Calculated properties

Formula	Symmetry	Case	observed	Method	Remark	Result
LiCrGe₂O₆ pyroxene	-	-	-	BLYP	-	formation energy -1.85 eV per atom
americium monophosphide	Fm-3m, No. 225	-	-	r²SCAN	-	magnetisation 1.45 T; spin polarisation at Fermi level 100 %
ZrMo₆S₈	R-3, No. 148	-	-	r²SCAN	-	energy above hull 16 meV/atom; cohesive energy 5.14 eV/atom; density 5.85 g/cm³
C₁₇H₁₉ClN₂O₃	C2, No. 5	-	volume = 9.49 Å³/atom (298 K, diffraction)	r²SCAN+rVV10	-	volume 8.8 Å³ per atom
Y₃PdIn₂Al₃(10-10) surface	P-62m, No. 189	film 6.2 angstroms in thickness	-	r²SCAN	-	mean distance to the nearest neighbour 2.797 Å; distance between the film's outermost nuclei 4.841 Å; shortest distance between two atoms 2.704 Å
La₂(CN₂)₃	C2/m, No. 12	-	-	r²SCAN with spin–orbit coupling	-	valence spin splitting 0.00 meV; valence spin splitting coefficient α 0.00 eV Å; conduction spin splitting 0.00 meV; conduction spin splitting coefficient α 0.00 eV Å
La₂Co₄AlGe₃	P-4m2, No. 115	-	-	r²SCAN	-	mean Bader charge (La) 1.50 e; mean Bader charge (Co) -0.60 e; mean Bader charge (Al) 1.29 e; mean Bader charge (Ge) -0.64 e
Y₅Ni₂Te₂	Cmcm, No. 63	-	-	r²SCAN+rVV10	-	states at the Fermi level 0.81 per eV per atom
Cu₂S₃	Fdd2, No. 43	-	-	rev-vdW-DF2	doubtful	hole mass (harmonic mean over directions) 0.764 m_e
Ag₂MgO₄	I4₁/a, No. 88	electrons	-	r²SCAN with spin–orbit coupling	The undoped crystal's own electrons and holes change the coefficient by 10 μV/K or more up to 10¹⁸ per cm³ at 900 K, and the second set's often at heavier doping and lower temperature too. Those values hang on the gap, and on giving electrons and holes the same relaxation time. r2SCAN usually makes a gap too narrow	Seebeck coefficient at 600 K (doping 1e+18 per cm³) -683 μV/K; Seebeck coefficient at 600 K (doping 1e+19 per cm³) -485 μV/K; Seebeck coefficient at 600 K (doping 1e+20 per cm³) -291 μV/K; Seebeck coefficient at 600 K (doping 1e+21 per cm³) -128 μV/K
magnesium cobalt diphosphate	P2₁/c, No. 14	-	-	HSE06	-	calculated least direct gap 4.92 eV
Sr₂TiO(PO₄)₂	Cc, No. 9	interstitial O (Oᵢ)	-	HSE06	-	transition level above valence band (+2/+1) 1.09 eV; transition level below conduction band (+2/+1) 3.44 eV; transition level above valence band (+1/0) 1.57 eV; transition level below conduction band (+1/0) 2.97 eV; transition level above valence band (0/-2) 2.99 eV; transition level below conduction band (0/-2) 1.55 eV
ScCo₃B	Pm-3m, No. 221	-	-	r²SCAN	-	states at the Fermi level per eV per atom of its element (Sc 3d) 0.058; states at the Fermi level per eV per atom of its element (Co 3d) 0.45; states at the Fermi level per eV per atom of its element (B 2p) 0.052
Sr₂PdSi	Amm2, No. 38	-	-	r²SCAN	-	width of hyperbolic range 0.34 eV; mean interband ε2 from 800 to 2500 nm 12
ErFeIr(110) surface	Imma, No. 74	-	-	r²SCAN	-	work function 3.65 eV
ordered SnS₀.₅Se₁.₅	Cm, No. 8	sheet, thickness 1 layer	-	LDA	doubtful	surface electron affinity 5.28 eV